BEEF-vdW predicts that Fe2Pt7 (P-31m, trigonal) (+0.5% [0001] uniaxial strain) has a computed VBM–CBM gap of 0.00 eV.
M06-2X gives Cs2SeS2 (Cmc2_1, orthorhombic) a computed VBM–CBM gap of 4.42 eV.
r2SCAN predicts that Zn2GeTe4 (I-42m, tetragonal) has a computed VBM–CBM gap of 0.81 eV.
HSE06 gives SrCaS2 (P4/mmm) (-1.5% biaxial strain in the (001) plane) a computed VBM–CBM gap of 3.33 eV.
optPBE-vdW gives the (100) surface plane of Pt4Au (I4/m, tetragonal) (9.4 Å thick layer) a computed VBM–CBM gap of 0.00 eV.
HSE06 predicts that CuNi3Pd2Te8 (R3m, rhombohedral) has a computed VBM–CBM gap of 0.00 eV.
r2SCAN+U predicts that NiP3O9 (Pccn, orthorhombic) has a computed VBM–CBM gap of 0.54 eV.
HSE06 gives Ba2Zn2SiPb (Amm2) a computed VBM–CBM gap of 0.00 eV.
As measured, HoBi (Fm-3m) has a band gap of 0 eV (metallic, no gap). HSE06 predicts that NaCl-type HoBi (remark: 4f levels left out) has a computed VBM–CBM gap of 0.00 eV.
r2SCAN predicts that La2W3Si4 (P2_1/c, monoclinic) has a computed VBM–CBM gap of 0.00 eV.
r2SCAN gives K2MgCoH6 (P-3m1, trigonal) a computed VBM–CBM gap of 0.00 eV.
HSE06 predicts that Sr2LuOsO6 (P2_1/c, monoclinic) has a computed VBM–CBM gap of 2.13 eV.